We ran PBE on AlB2-type NbB2 (ε_[11-20] = +1%, uniaxial) and found that its electronic density of states near the Fermi level (within about 0.2 eV) is 0.332 states/eV per atom and its avg. Fermi velocity vF is 8.310 10⁵ m/s. As measured, ZrN (Fm-3m) has a plasma energy of 8.08 eV (film, Drude-Lorentz fit to a published dielectric function) and a plasma energy of 7.66 eV (film, 295 K, Drude-Lorentz fit to published optical spectra). We ran r2SCAN on rock-salt ZrN [Fm-3m] (+3.6% biaxial strain in the (001) plane) and found that its electronic density of states near the Fermi level (within about 0.2 eV) is 0.338 states/eV per atom, its avg. Fermi velocity vF is 9.936 10⁵ m/s, its ħω_p (directional average) is 8.494 eV, its ωp (basal plane) is 8.291 eV, its Drude ħω_p (c-axis component) is 8.886 eV and its ⟨ρλ⟩ (orientational average) is 7.059 10⁻¹⁶ Ω m². When the hafnium molybdenum titanium nitride Hf2MoTiN4 [I4/mmm] is calculated with PBEsol, the electronic density of states near the Fermi level (within about 0.2 eV) is 0.564 states/eV per atom, the Voigt–Reuss–Hill shear modulus is 154.0 GPa, the Young's modulus (Voigt–Reuss–Hill average) is 394.7 GPa, the C11 is 619.7 GPa, the C12 is 148.0 GPa and the C13 is 124.7 GPa. When the barium ruthenium phosphide BaRu2P2 [I4/mmm] is calculated with PBE, the electronic density of states near the Fermi level (within about 0.2 eV) is 0.340 states/eV per atom. We ran WC on Al2N [I41/amd] and found that its electronic density of states near the Fermi level (within about 0.2 eV) is 0.384 states/eV per atom. We ran PBEsol on L12 Pd3La [Pm-3m] (remark: doubtful) and found that its electronic density of states near the Fermi level (within about 0.2 eV) is 0.244 states/eV per atom. We ran PBE on TiWC [P3m1] and found that its electronic density of states near the Fermi level (within about 0.2 eV) is 0.327 states/eV per atom and its avg. Fermi velocity vF is 2.189 10⁵ m/s. When intermetallic CuZn [Pm-3m] (constrained to the AuZn lattice) is calculated with LDA, the electronic density of states near the Fermi level (within about 0.2 eV) is 0.279 states/eV per atom and the avg. Fermi velocity vF is 13.23 10⁵ m/s. We ran r2SCAN on ordered Nb0.5Ta0.5Mo [Fm-3m] (constrained to the NbWMo2 lattice) and found that its electronic density of states near the Fermi level (within about 0.2 eV) is 0.553 states/eV per atom, its ħω_p (directional average) is 8.361 eV and its ⟨ρλ⟩ (orientational average) is 6.587 10⁻¹⁶ Ω m². When intermetallic LuZnSn [F-43m] is calculated with LDA, the electronic density of states near the Fermi level (within about 0.2 eV) is 0.478 states/eV per atom, the avg. Fermi velocity vF is 6.631 10⁵ m/s, the Voigt–Reuss–Hill shear modulus is 32.12 GPa, the Young's modulus (Voigt–Reuss–Hill average) is 84.62 GPa, the C11 is 134.3 GPa and the C12 is 48.59 GPa. We ran r2SCAN on intermetallic In6Al [C2/m] (remark: doubtful: it relaxed to a cell whose proportions differ from the given one's by over 8%) and found that its electronic density of states near the Fermi level (within about 0.2 eV) is 0.399 states/eV per atom. When the lithium zinc antimonide LiZnSb [P4/nmm] is calculated with rev-vdW-DF2 (remark: doubtful), the electronic density of states near the Fermi level (within about 0.2 eV) is 0.082 states/eV per atom. We ran PBE on CSi3 [P3m1] and found that its electronic density of states near the Fermi level (within about 0.2 eV) is 0.210 states/eV per atom and its avg. Fermi velocity vF is 5.106 10⁵ m/s. We ran RPBE on Ti2CS MAX phase and found that its electronic density of states near the Fermi level (within about 0.2 eV) is 0.274 states/eV per atom. When TaZrC2 [P4/mmm] is calculated with r2SCAN, the electronic density of states near the Fermi level (within about 0.2 eV) is 0.268 states/eV per atom and the avg. Fermi velocity vF is 8.004 10⁵ m/s. When B1 TaC (biaxially strained by +1% in the (001) plane, cell otherwise fixed) is calculated with revPBE, the electronic density of states near the Fermi level (within about 0.2 eV) is 0.319 states/eV per atom, the avg. Fermi velocity vF is 9.480 10⁵ m/s, the elastic strain energy is 6.207 meV atom⁻¹ and the average in-plane stress (σxx + σyy)/2 (tensile > 0) is 8.059 GPa. When VCd3 [I4/mmm] is calculated with PW91, the electronic density of states near the Fermi level (within about 0.2 eV) is 0.765 states/eV per atom, the avg. Fermi velocity vF is 3.624 10⁵ m/s, the spin polarization near the Fermi level is 41.15 % and the maximum local spin moment is 3.189 Bohr magnetons. When the calcium palladium phosphide CaPd2P2 [I4/mmm] is calculated with MS2, the electronic density of states near the Fermi level (within about 0.2 eV) is 0.358 states/eV per atom. When shandite-type Sn2Ni3S2 (ε_[0001] = +1.2%, uniaxial) is calculated with LDA+SOC, the electronic density of states near the Fermi level (within about 0.2 eV) is 0.525 states/eV per atom. When intermetallic AuZn [Pm-3m] (constrained to the CuZn lattice) is calculated with LDA, the electronic density of states near the Fermi level (within about 0.2 eV) is 0.196 states/eV per atom and the avg. Fermi velocity vF is 16.06 10⁵ m/s. When a (101)-oriented surface of copper oxide CuO [P4_2/mmc] (5.0 Å slab) is calculated with vdW-DF-cx, the electronic density of states near the Fermi level (within about 0.2 eV) is 0.651 states/eV per atom. We ran optB88-vdW on intermetallic YAu2Sn [Fm-3m] and found that its electronic density of states near the Fermi level (within about 0.2 eV) is 0.354 states/eV per atom and its avg. Fermi velocity vF is 9.615 10⁵ m/s. When W3Re2 [R-3m] is calculated with PBEsol, the electronic density of states near the Fermi level (within about 0.2 eV) is 0.703 states/eV per atom, the Voigt–Reuss–Hill shear modulus is 158.2 GPa, the Young's modulus (Voigt–Reuss–Hill average) is 412.0 GPa, the C11 is 567.6 GPa, the C12 is 261.3 GPa and the C13 is 217.1 GPa. We ran PBEsol on IrO2 [P42/mnm] (+1.6% biaxial strain in the (001) plane) and found that its electronic density of states near the Fermi level (within about 0.2 eV) is 0.491 states/eV per atom, its ħω_p (directional average) is 3.849 eV, its ωp (basal plane) is 4.171 eV, its Drude ħω_p (c-axis component) is 3.107 eV, its ⟨ρλ⟩ (orientational average) is 12.11 10⁻¹⁶ Ω m² and its basal-plane resistivity scaling figure of merit (ρ0λ) is 10.75 10⁻¹⁶ Ω m². We ran revPBE on TiAl3-type Ga3Nb (constrained to the NbAl3 lattice) and found that its electronic density of states near the Fermi level (within about 0.2 eV) is 0.156 states/eV per atom and its avg. Fermi velocity vF is 3.424 10⁵ m/s. We ran LDA (VWN)+SOC on intermetallic ScAg2Mg [Fm-3m] (constrained to the ScAg2Al lattice) and found that its electronic density of states near the Fermi level (within about 0.2 eV) is 0.632 states/eV per atom and its avg. Fermi velocity vF is 5.168 10⁵ m/s. When the tantalum zirconium carbide Ta2ZrC3 [I4/mmm] (constrained to the Hf2ZrC3 lattice) is calculated with optB88-vdW, the electronic density of states near the Fermi level (within about 0.2 eV) is 0.337 states/eV per atom. We ran PBE on NaCl-type LaSe ((001)-plane biaxial strain: +1.5%) and found that its electronic density of states near the Fermi level (within about 0.2 eV) is 0.637 states/eV per atom, its avg. Fermi velocity vF is 6.532 10⁵ m/s, its elastic strain energy is 6.896 meV atom⁻¹ and its average in-plane stress (σxx + σyy)/2 (tensile > 0) is 2.500 GPa. As measured, Li (Im-3m) has a plasma energy of 6.4 eV (Drude fit to optical data). When Li [Fm-3m] is calculated with PBE, the electronic density of states near the Fermi level (within about 0.2 eV) is 0.496 states/eV per atom, the avg. Fermi velocity vF is 7.974 10⁵ m/s, the ħω_p (directional average) is 6.653 eV and the ⟨ρλ⟩ (orientational average) is 9.380 10⁻¹⁶ Ω m². In the lab, unstrained Cu (Fm-3m) shows a plasma energy of 8.7 eV (Drude fit with constant interband permittivity), a plasma energy of 8.8 eV (Drude fit to optical data) and a plasma energy of 9.3 eV (bulk). When Cu [Fm-3m] (-2.25% biaxial strain in the (001) plane, other dimensions held) is calculated with r2SCAN, the electronic density of states near the Fermi level (within about 0.2 eV) is 0.277 states/eV per atom, the avg. Fermi velocity vF is 11.54 10⁵ m/s, the ħω_p (directional average) is 9.487 eV, the ωp (basal plane) is 9.482 eV, the Drude ħω_p (c-axis component) is 9.498 eV and the ⟨ρλ⟩ (orientational average) is 6.355 10⁻¹⁶ Ω m². We ran r2SCAN on Nb2WCN2 [P-6m2] and found that its electronic density of states near the Fermi level (within about 0.2 eV) is 0.233 states/eV per atom, its Voigt–Reuss–Hill shear modulus is 198.1 GPa, its Young's modulus (Voigt–Reuss–Hill average) is 494.2 GPa, its C11 is 575.6 GPa, its C12 is 249.9 GPa and its C13 is 149.9 GPa. When a (010)-oriented surface of scandium nickel silicide ScNiSi [Pnma] (8.0 Å slab) is calculated with PBE (remark: doubtful), the electronic density of states near the Fermi level (within about 0.2 eV) is 0.347 states/eV per atom.